Computed values

Task: estimate the PBEsol+DMFT result for Ga₃NiRh₂Zr₃ (P6̄2m).
Answer: electronic heat capacity coefficient γ 13.671 mJ/(mol K²)

Q: What does PBEsol+DMFT give for AlNi₃Y₂Ge₄ (P4̄m2)?
A: The electronic heat capacity coefficient γ is 9.12 mJ/(mol K²).

Q: What does DFT-r2SCAN give for AuSn₄:Ni (2 Ni_Au per 4 Au sites)?
A: The volume change on forming from the elements is -3.09 %, the heat of formation is -0.0900 eV/atom and the energy above competing phases is 0.019 eV/atom.

Task: estimate the DFT-r2SCAN result for IrCo₂ (Cmcm).
Answer: energy above hull 37 meV/atom, cohesive energy 5.49 eV/atom, states at Fermi level 0.86 per eV per atom, unenhanced Sommerfeld coefficient 6.09 mJ/(mol K²), density 14.1 g/cm³ and formation energy with spin-orbit coupling 0.031 eV/atom

Q: What does PBEsol+DMFT give for Pt₈Ti (I4/mmm)?
A: The electronic heat capacity coefficient γ is 21.672 mJ/(mol K²).

Q: What does PET-OMat, harmonic, on a structure that the potential relaxed and DFT didn't give for NiCrSi₂ (C2/m)?
A: The ratio of the lowest phonon gap's upper edge to its lower (1 if there is no gap) by a learned potential is 1, the zero-point energy by a learned potential is 48.1 meV per atom and the vibrational entropy at 298 K by a learned potential is 91.6 J/(mol K).

Task: estimate the r2SCAN+rVV10 result for Ba6TeSe5 (C2/m).
Answer: isochoric heat capacity (50 K) 168 J/(mol K), isochoric heat capacity (100 K) 254 J/(mol K), isochoric heat capacity (200 K) 287 J/(mol K), isochoric heat capacity (298 K) 294 J/(mol K), isochoric heat capacity (600 K) 298 J/(mol K) and isochoric heat capacity (1000 K) 299 J/(mol K)

Q: What does PBEsol+DMFT give for D022 Al₃Nb (I4/mmm)?
A: The electronic heat capacity coefficient γ is 1.704 mJ/(mol K²).

Task: estimate the PBEsol+DMFT result for Co2NiMgC (P4/mmm).
Answer: electronic heat capacity coefficient γ 14.615 mJ/(mol K²)

Q: What does DFT-r2SCAN give for Al₅Rh₄Ti (P4/mmm)?
A: The energy above hull is 26 meV/atom, the cohesive energy is 5.45 eV/atom, the states at Fermi level is 0.25 per eV per atom, the unenhanced Sommerfeld coefficient is 5.8 mJ/(mol K²) and the density is 7.15 g/cm³.

Task: estimate the DFT-r2SCAN result for Ni₂SrP₂ (I4/mmm).
Answer: density at 300 K 5.21 g/cm³, static bulk modulus 78 GPa, bulk modulus at 0 K 76 GPa, bulk modulus at 300 K 74 GPa, heat capacity at constant pressure at 300 K 118.0 J/(mol K) and specific heat at 300 K 0.443 J/(g K)

Task: estimate the PBEsol+DMFT result for NbZr₂Te₂ (I4/mmm).
Answer: electronic heat capacity coefficient γ 6.250 mJ/(mol K²)

Task: estimate the DFT-r2SCAN result for YbIr2Si2 (I4/mmm).
Answer: energy above hull 0.0 meV/atom, cohesive energy 6.23 eV/atom, states at Fermi level 0.62 per eV per atom, unenhanced Sommerfeld coefficient 7.25 mJ/(mol K²), density 12.47 g/cm³ and formation energy with spin-orbit coupling -1.098 eV/atom

Task: estimate the DFT-r2SCAN result for PtZn₂Na₃O₆ (C2/m).
Answer: energy above hull 0.0 meV/atom, cohesive energy 3.83 eV/atom, states at Fermi level 0.42 per eV per atom, unenhanced Sommerfeld coefficient 12.0 mJ/(mol K²), density 6.27 g/cm³ and formation energy with spin-orbit coupling -1.436 eV/atom

Q: What does DFT-r2SCAN give for ZrHf₂O (Pnna)?
A: The energy above hull is 15 meV/atom, the cohesive energy is 6.78 eV/atom, the states at Fermi level is 0.41 per eV per atom, the unenhanced Sommerfeld coefficient is 3.88 mJ/(mol K²), the density is 11.03 g/cm³ and the formation energy with spin-orbit coupling is -1.469 eV/atom.

Task: estimate the PBEsol+DMFT result for MoV₂O₆ (P3̄1m) (biaxial ε∥ = +1.2%, (0001) plane).
Answer: electronic heat capacity coefficient γ 121.14 mJ/(mol K²)

In experiments on GeP (C2/m), the standard entropy is 61.1 J/(mol K) (298 K).
Task: estimate the PET-OMAD-S (machine-learned potential) result for tetragonal GeP (I4mm).
Answer: entropy at 298.15 K 58.58 J/(mol K)

Task: estimate the PBEsol+DMFT result for ZnMo₂O₄ (Fd3̄m) (-0.75% [110] uniaxial strain) (remark: doubtful: the k-mesh, or the interpolation on it, may be too coarse).
Answer: electronic heat capacity coefficient γ 6.398 mJ/(mol K²)

Q: What does DFT-r2SCAN give for Pd₃NiTi₃As₄ (Pm)?
A: The energy above hull is 11 meV/atom, the cohesive energy is 4.60 eV/atom, the states at Fermi level is 0.18 per eV per atom, the unenhanced Sommerfeld coefficient is 4.6 mJ/(mol K²) and the density is 7.66 g/cm³.

Task: estimate the DFT-r2SCAN result for Al₇Pd₅Y (Imm2).
Answer: energy above hull 104 meV/atom, cohesive energy 4.60 eV/atom, states at Fermi level 0.33 per eV per atom, unenhanced Sommerfeld coefficient 10.0 mJ/(mol K²) and density 6.44 g/cm³

Q: What does DFT-r2SCAN give for IrRh₂Te₆ (C2/m)?
A: The energy above hull is 0.0 meV/atom, the cohesive energy is 3.94 eV/atom, the states at Fermi level is 0.17 per eV per atom, the unenhanced Sommerfeld coefficient is 3.51 mJ/(mol K²), the density is 8.90 g/cm³ and the formation energy with spin-orbit coupling is -0.415 eV/atom.

Q: What does DFT-r2SCAN give for NiIn with 4 of 12 Ni atoms replaced by Au and 5 of 12 In atoms by Zn?
A: The volume change on forming from the elements is 0.600 %, the heat of formation is -0.202 eV/atom and the energy above competing phases is 0.044 eV/atom.

When YTaO4 (P2/c) is measured, the volume is 12.21 Å³/atom (diffraction). When YTaO4 (M' monoclinic, P2/c) is measured, the density is 7.55 g/cm³ (lightly doped phosphor).
Task: estimate the DFT-r2SCAN result for M'-YTaO4 (P2/c).
Answer: volume at 300 K 12.40 Å³/atom, density at 300 K 7.45 g/cm³, static bulk modulus 151 GPa, bulk modulus at 0 K 144 GPa, bulk modulus at 300 K 138 GPa and heat capacity at constant pressure at 300 K 115.2 J/(mol K)

Q: What does PBEsol+DMFT give for Nb3Mn5Co3Zn (P3m1)?
A: The electronic heat capacity coefficient γ is 44.24 mJ/(mol K²).